Computed values

Within PET-OMat-S (machine-learned potential), HgCd3Se4 (space group P-43m) (on the lattice of HgZn3Se4) is found to have a lowest q = 0 optical phonon frequency ν_opt (minus sign if imaginary) of -35.06 cm^-1. Within HSE03, AlZn2MgCa (space group I-4m2) is found to have a lowest q = 0 optical phonon frequency ν_opt (minus sign if imaginary) of 102.8 cm^-1. Within hybrid DFT (HSE06), TiZrBe4 (space group Immm) ((001)-plane biaxial strain: +1%) is found to have a lowest q = 0 optical phonon frequency ν_opt (minus sign if imaginary) of 103.0 cm^-1. Within hybrid DFT (HSE06), IrCoNbSi2 (space group I-4m2) (remark: doubtful: the cells may be in different spin or electronic states, so their differences needn't come from the stated change) is found to have a lowest q = 0 optical phonon frequency ν_opt (minus sign if imaginary) of 98.32 cm^-1. Pb6SSe5 (space group C2/m) ((100)-plane biaxial strain: +1%) was studied in GFN1-xTB (tight binding), where its lowest q = 0 optical phonon frequency ν_opt (minus sign if imaginary) equals -78.65 cm^-1. LiCsI2 (space group P4/nmm) (ε = +3% along [001], all other strain components zero) was studied in DFT-PBEsol, where its lowest q = 0 optical phonon frequency ν_opt (minus sign if imaginary) equals 20.48 cm^-1, its average electronic part of the relative permittivity equals 3.302, its static refractive index n(0) averaged over directions equals 1.817 and its extraordinary minus ordinary refractive index equals -0.055. WZrTaSi6 (space group Fmm2) was studied in DFT-PBEsol, where its lowest q = 0 optical phonon frequency ν_opt (minus sign if imaginary) equals 109.6 cm^-1, its electron-phonon coupling constant λ equals 0.320 and its electron MFP at room temperature equals 9.673 nm. chalcopyrite ZnSnAs2 (space group I-42d) (-0.5% biaxial strain in the (001) plane) was studied in DFT (LDA), where its lowest q = 0 optical phonon frequency ν_opt (minus sign if imaginary) equals 63.73 cm^-1. Within DFT (r2SCAN), alpha-TeO2 (space group P41212) is found to have a lowest q = 0 optical phonon frequency ν_opt (minus sign if imaginary) of 56.06 cm^-1, an average electronic part of the relative permittivity of 5.006, a static refractive index n(0) averaged over directions of 2.237 and an extraordinary minus ordinary refractive index of 0.142. In the lab, TeO2 (P41212) shows an electronic permittivity of 5.38 (alpha, tetragonal paratellurite, single crystal, along c, 300 K, FT-IR reflectance), a refractive index of 2.27 (at 633 nm) and a size of the birefringence of 0.16 (paratellurite, single crystal, at 589 nm). Ru3Ta2Lu (space group P4/mmm) was studied in PET-OMAD-S (machine-learned potential), where its lowest q = 0 optical phonon frequency ν_opt (minus sign if imaginary) equals 67.89 cm^-1. Within GFN1-xTB (tight binding), SnSi5C4Ge2 (space group P3m1) is found to have a lowest q = 0 optical phonon frequency ν_opt (minus sign if imaginary) of 38.74 cm^-1. InAu2Y3 (space group P4/mmm) ((100)-plane biaxial strain: -2%) was studied in hybrid DFT (HSE06), where its lowest q = 0 optical phonon frequency ν_opt (minus sign if imaginary) equals 47.74 cm^-1. CuPO3 (space group P42/mnm) was studied in MACE-MPA-0 (machine-learned potential), where its lowest q = 0 optical phonon frequency ν_opt (minus sign if imaginary) equals 28.33 cm^-1. Within hybrid DFT (HSE06), A15 GaV3 (space group Pm-3n) (+3% biaxial strain parallel to (001), zero out-of-plane strain) is found to have a lowest q = 0 optical phonon frequency ν_opt (minus sign if imaginary) of -118.4 cm^-1. Within hybrid DFT (HSE06), MgBaTe2 (space group Cmcm) is found to have a lowest q = 0 optical phonon frequency ν_opt (minus sign if imaginary) of -36.51 cm^-1. zinc-blende SiGe (sheared by +3.6% between the [001] and [110] axes) was studied in PET-MAD-S 1.6 (machine-learned potential), where its lowest q = 0 optical phonon frequency ν_opt (minus sign if imaginary) equals 406.4 cm^-1, its orientation-averaged phonon thermal conductivity at room temperature equals 124.6 W/mK and its direction-averaged lattice contribution to the thermal conductivity at room temperature with every element isotopically pure equals 181.1 W/mK.